Computed values

PBEsol gives rutile MgF2 [P42/mnm] (at 3 GPa) a minimum optical phonon frequency ω$_{min}$ at the Γ point (imaginary modes negative) of 68.33 cm-1, a coefficient of linear expansion at room temperature averaged over the three principal axes of 7.844 ppm/°C, a linear thermal expansion coefficient perpendicular to the c axis at room temperature of 5.652 ppm/°C, an α$_c$ at room temperature of 12.23 ppm/°C, a Grüneisen parameter at room temperature of 0.863 and a heat capacity C$_p$ at room temperature of 60.15 J/(mol K). Experimentally, MgF2 (P42/mnm) at ambient pressure has a linear thermal expansion coefficient of 11 10⁻⁶/K (295 K, compiled room-temperature measurements), a linear thermal expansion coefficient of 9.4 10⁻⁶/K (single crystal, in the basal plane, 300 K), a linear thermal expansion coefficient of 13.7 10⁻⁶/K (along c, 283 K), a Grüneisen parameter of 1.22 and a heat capacity of 62.7 J/(mol K).
a learned potential, harmonic, on a structure that the potential relaxed and DFT didn't gives KBSe$_2$ [Fddd, no. 70] (element: K) an ω$_{upper}$/ω$_{lower}$ of the lowest phonon gap (MLIP, 1 if none) of 2.1, an E$_{ZP}$ (ML potential) of 44.1 meV atom⁻¹, a vibrational contribution to the entropy at T = 298 K (ML potential) of 135.6 J/(mol K), an average vibrational frequency of K from a machine-learning potential of 91 cm-1 and an rms displacement of K along one axis at 298 K from a machine-learned potential of 0.186 Å.
PET-OMAD-S (machine-learned potential) gives AgAl [I4$_1$/amd, no. 141] a standard entropy at 298.15 K of 72.52 J/(mol K).
PET-OMAD-S (machine-learned potential) gives RbScS2 [R-3m] a minimum optical phonon frequency ω$_{min}$ at the Γ point (imaginary modes negative) of 87.64 cm-1, a coefficient of linear expansion at room temperature averaged over the three principal axes of 16.62 ppm/°C, a linear thermal expansion coefficient perpendicular to the c axis at room temperature of 14.50 ppm/°C, an α$_c$ at room temperature of 20.85 ppm/°C, a Grüneisen parameter at room temperature of 1.569 and a heat capacity C$_p$ at room temperature of 94.92 J/(mol K).
PBEsol predicts that Al$_5$BN$_6$ [P31m, no. 157] has a coefficient of linear expansion at room temperature averaged over the three principal axes of 2.967 ppm/°C, a Grüneisen parameter at room temperature of 0.787, a heat capacity C$_p$ at room temperature of 174.5 J/(mol K) and a standard entropy at 298.15 K of 114.55 J/(mol K).
PBEsol predicts that hexagonal niobium diboride (NbB2) has a standard entropy at 298.15 K of 39.03 J/(mol K). Measurements on it find a standard entropy of 37.7 J/(mol K) (298 K).
PBEsol, quasi-harmonic to first order, at constant pressure gives TaW$_2$ [P$\bar{3}$m1, no. 164] a PBEsol specific heat at constant pressure at room temperature of 72.6 J/(mol K).
PBEsol predicts that rock-salt yttrium mononitride (YN) has a coefficient of linear expansion at room temperature averaged over the three principal axes of 8.233 ppm/°C, a Grüneisen parameter at room temperature of 1.754, a heat capacity C$_p$ at room temperature of 42.08 J/(mol K) and a standard entropy at 298.15 K of 41.92 J/(mol K). Measurements on YN (Fm-3m) find a heat capacity of 39.3 J/(mol K) (298 K) and a standard entropy of 37.7 J/(mol K) (298 K).
PBEsol predicts that zinc-blende GaSb [F-43m] has a coefficient of linear expansion at room temperature averaged over the three principal axes of 6.459 ppm/°C, a Grüneisen parameter at room temperature of 0.727, a heat capacity C$_p$ at room temperature of 47.80 J/(mol K) and a standard entropy at 298.15 K of 77.54 J/(mol K). When it is measured, the linear thermal expansion coefficient is 6.02 10⁻⁶/K (zincblende, 300 K), the Grüneisen parameter is 0.75 (high-temperature value, thermal expansion), the heat capacity is 11.6 cal/(mol K) (298 K, calorimetry) and the standard entropy is 76.1 J/(mol K) (298 K).
PBEsol+DMFT at 600 K predicts that YRh2O6 [P-31m] (double counting: following, kelvin: 600) has a DMFT magnetic-ion character of the band-edge states (lesser of the two edge values, 0 if there is no gap or a broad band defines it) of 0.0 % and an electronic heat capacity coefficient by DMFT of 66.6 mJ/(mol K²).
PBEsol predicts that Nb$_3$Mo [Fm$\bar{3}$m, no. 225] has a coefficient of linear expansion at room temperature averaged over the three principal axes of 6.625 ppm/°C, a Grüneisen parameter at room temperature of 1.724, a heat capacity C$_p$ at room temperature of 97.72 J/(mol K) and a standard entropy at 298.15 K of 127.36 J/(mol K).
r²SCAN, harmonic gives Li$_6$TlGe [P4/mmm, no. 123] (at: M) an upper edge divided by lower edge of the lowest-frequency gap in the r2SCAN phonon spectrum (set to 1 without a gap) of 1.16, a r2SCAN ZPE of 44.6 meV atom⁻¹, a DFT (r2SCAN) vibrational entropy at T = 298 K of 225.6 J/(mol K) and a softest M-point phonon frequency from the r2SCAN meta-GGA (imaginary given as negative) of 14 cm-1.
r²SCAN, quasi-harmonic to first order, at constant pressure predicts that ZnBeSi$_2$O$_6$ [C222, no. 21] has a heat capacity at constant pressure at room temperature (r2SCAN) of 157 J/(mol K).
PBEsol gives cubic titanium monocarbide (TiC) a coefficient of linear expansion at room temperature averaged over the three principal axes of 5.571 ppm/°C, a Grüneisen parameter at room temperature of 1.567, a heat capacity C$_p$ at room temperature of 34.18 J/(mol K) and a standard entropy at 298.15 K of 23.82 J/(mol K). In experiments on it, the linear thermal expansion coefficient is 7.4 10⁻⁶/K (mean value), the heat capacity is 32.6 J/(mol K) (cubic, ceramic, 293 K) and the standard entropy is 5.79 cal/(mol K) (S(298.15 K) - S(0 K)).
PET-OMAD-S (machine-learned potential) predicts that ordered ScSe$_{0.5}$S$_{0.5}$ [P4/mmm, no. 123] has a coefficient of linear expansion at room temperature averaged over the three principal axes of 15.62 ppm/°C, a Grüneisen parameter at room temperature of 2.155, a heat capacity C$_p$ at room temperature of 47.22 J/(mol K) and a standard entropy at 298.15 K of 57.38 J/(mol K).
PBEsol predicts that fluorite-type platinum dialuminide (PtAl2) has a minimum optical phonon frequency ω$_{min}$ at the Γ point (imaginary modes negative) of 238.8 cm-1, a coefficient of linear expansion at room temperature averaged over the three principal axes of 8.174 ppm/°C, a Grüneisen parameter at room temperature of 1.537, a heat capacity C$_p$ at room temperature of 69.51 J/(mol K) and a standard entropy at 298.15 K of 87.93 J/(mol K).
PET-OMAD, anharmonic (SCPH), at 300 K (on a structure that the potential relaxed and DFT didn't) predicts that BaSn4Te5 [I4/mmm] (temperature: 300) has an equilibrium volume at room temperature (SCPH, MLIP) of 34.37 Å^3/atom and a S$_{vib}$ (300 K, SCPH, MLIP) of 534 J/(mol K).
a learned potential, harmonic, on a structure that the potential relaxed and DFT didn't gives CaBe3O4 [Ama2] an ω$_{upper}$/ω$_{lower}$ of the lowest phonon gap (MLIP, 1 if none) of 1, an E$_{ZP}$ (ML potential) of 101.4 meV atom⁻¹ and a vibrational contribution to the entropy at T = 298 K (ML potential) of 98.4 J/(mol K).
a learned potential, harmonic, at constant volume, on a structure that the potential relaxed and DFT didn't gives KNaAl$_2$Si$_2$O$_8$ [P1, no. 1] a harmonic heat capacity at 298 K by a learned potential of 231 J/(mol K).
PBEsol predicts that ordered Nb$_{0.5}$Ta$_{0.5}$Mo [Fm$\bar{3}$m, no. 225] has a minimum optical phonon frequency ω$_{min}$ at the Γ point (imaginary modes negative) of 188.7 cm-1, a coefficient of linear expansion at room temperature averaged over the three principal axes of 5.481 ppm/°C, a Grüneisen parameter at room temperature of 1.649, a heat capacity C$_p$ at room temperature of 47.90 J/(mol K) and a standard entropy at 298.15 K of 60.84 J/(mol K).
a learned potential, harmonic, at constant volume, on a structure that the potential relaxed and DFT didn't gives In$_3$Bi$_2$ [P$\bar{3}$m1, no. 164] a harmonic heat capacity at 298 K by a learned potential of 123.5 J/(mol K).
a learned potential, harmonic, at constant volume, on a structure that the potential relaxed and DFT didn't predicts that xenotime YPO4 [I41/amd] (element: Y) has a harmonic heat capacity at 298 K by a learned potential of 97.2 J/(mol K). Measurements on it find a heat capacity of 103.81 J/(mol K) (298 K).
r²SCAN, harmonic predicts that double perovskite Ba2YSbO6 [Fm-3m] has an upper edge divided by lower edge of the lowest-frequency gap in the r2SCAN phonon spectrum (set to 1 without a gap) of 1.13, a r2SCAN ZPE of 55.0 meV atom⁻¹ and a DFT (r2SCAN) vibrational entropy at T = 298 K of 249 J/(mol K).
r²SCAN, quasi-harmonic to first order, at constant pressure, with the electrons' part, if any gives SrAg4Cd2 [I4/mmm] a heat capacity at constant pressure at room temperature (r2SCAN) of 181.3 J/(mol K).